At the rev-vdW-DF2 level, tetragonal Y2TaNbSi2 (yttrium tantalum niobium silicide) (P-4m2) shows a mean atomic volume of 20.4 Å³ per atom.

At the DFT (r2SCAN) level, a chemically disordered alloy of Ti2Al0.5Ga0.5C (P63/mmc) shows a mean atomic volume of 13.7 Å³ per atom.

At the SCAN+rVV10 level, tetragonal PdIn2 intermetallic (I4/mcm) shows a mean atomic volume of 19.9 Å³ per atom.

According to DFT (r2SCAN), Nb2Mn3Ge (P63/mmc) has a mean atomic volume of 14.0 Å³ per atom.

At the PET-OMAD-S+D3(BJ) (machine-learned potential) level, orthorhombic Ga5BP6 (Pmm2) shows a mean atomic volume of 17.9 Å³ per atom.

According to DFT-PBE, jeppeite (potassium hexatitanate) (C2/m) has a mean atomic volume of 13.0 Å³ per atom. Measurements on K2Ti6O13 (C2/m) find a volume of 12.73 Å³/atom (diffraction).

At the r²SCAN+rVV10 level, Cu2HgSiTe3S (Cm) shows a mean atomic volume of 25.2 Å³ per atom.

At the DFT (r2SCAN) level, tetragonal CaNi2Ge2 (calcium nickel germanide) (I4/mmm) shows a mean atomic volume of 16.3 Å³ per atom.